Simulation summary

According to DFT-r2SCAN, Zn2AlPN4 [I-4] has a bulk modulus of 204 GPa. According to DFT-r2SCAN, recoil-free γ-ray resonance absorption by tin-119 in Y-Pt-Ga-Sn compound Y2Pt3GaSn4 [P-4m2] has a mean isomer shift against CaSnO3 or SnO2 of 1.55 mm/s. According to r²SCAN with spin–orbit coupling, the yttrium scandium telluride YSc3Te6 [P2_1/m] has a valence spin splitting of 0.00 meV, a valence spin splitting coefficient α of 0.00 eV Å, a conduction spin splitting of 0.00 meV and a conduction spin splitting coefficient α of 0.00 eV Å. At the r²SCAN+D3(BJ) level, V substituting for Mo in 2H-MoSe2 [P63/mmc] (12.5% V) shows a lattice constant a of 3.308 Å, a lattice constant c of 12.87 Å, a mean distance from the doped site to its 6 nearest neighbours of 2.478 Å and a change in volume per atom of -0.706 %. At the r²SCAN+rVV10 level, Gd2PoS2 [P-3m1] shows a nearest neighbours (Gd–S) of 2.72 Å and a nearest neighbours (Gd–Po) of 3.37 Å. At the DFT-r2SCAN level, the strontium silver germanide Sr4Ag3Ge [Pmm2] shows a shear modulus of 15.8 GPa, a Young's modulus of 40.8 GPa, a Poisson ratio of 0.29, a density of 4.97 g/cm³, a hydrostatic bulk modulus of 31.7 GPa and a universal anisotropy index of 0.26. At the SevenNet-0 (machine-learned potential) level, the Ta-Mo-W compound TaMoW2 [P2/m] shows a lowest optical phonon at the zone centre (negative if imaginary) of 74.84 cm⁻¹. At the r²SCAN+rVV10 level, the potassium silver uranium selenide KAgUSe3 [Cmcm] shows a nearest neighbours (Ag–Se) of 2.58 Å, a nearest neighbours (U–Se) of 2.87 Å and a nearest neighbours (K–Se) of 3.29 Å. At the DFT-HSE06 level, Rb2AuCl [Cmcm] (+2.4% uniaxial strain along [010], other dimensions held) shows a lowest optical phonon at the zone centre (negative if imaginary) of 24.75 cm⁻¹. At the DFT-r2SCAN level, the Ag-Zn-Sn compound Ag7Zn5Sn [Imm2] shows an electrons per atom (filled shells, Ag 4d) of 9.9, a band centre from the Fermi level (filled shells, Ag 4d) of -5.10 eV, an electrons per atom (filled shells, Zn 3d) of 10, a band centre from the Fermi level (filled shells, Zn 3d) of -7.83 eV, an electrons per atom (filled shells, Sn 5s) of 1.9 and a band centre from the Fermi level (filled shells, Sn 5s) of -6.78 eV. According to r²SCAN+U, the silver lead neptunium oxide Ag2Pb2NpO6 [C2/m] has a volume of 20.2 Å³ per atom. According to r²SCAN+rVV10 shifted to the HSE06 gap, Na2AuTeI6 [P1] has a calculated onset above band gap of 0.15 eV, an onset of direct absorption at 10 per μm of 0.83 eV and an efficiency of an ideal solar cell 0.5 μm thick by direct absorption of 16.2 %. At the DFT-r2SCAN level, huntite-type yttrium gallium borate [R32] shows an electron Frohlich coupling of 3.07, an electron polaron binding of 172 meV, an electron polaron mass of 1.1 m_e and a mean longitudinal polar phonon of 54 meV. At the HISS level, the barium lanthanum ruthenium oxide Ba2LaRuO6 [R-3] (-0.75% biaxial strain parallel to (0001)) (remark: not the ground state) shows a lowest optical phonon at the zone centre (negative if imaginary) of -30.06 cm⁻¹. According to r²SCAN+U, the cobalt gallium chromium oxide CoGaCrO4 [P4_122] (at 600 kelvin) has a lattice thermal conductivity (a) of 11 W/(m K), a lattice thermal conductivity (b) of 11 W/(m K) and a lattice thermal conductivity (c) of 12 W/(m K). When ZrS2 (P-3m1) is measured, the bulk modulus is 32.7 GPa (powder, synchrotron XRD without pressure medium). At the r²SCAN+D3(BJ) level, 1T-zirconium disulfide shows a bulk modulus of 38 GPa.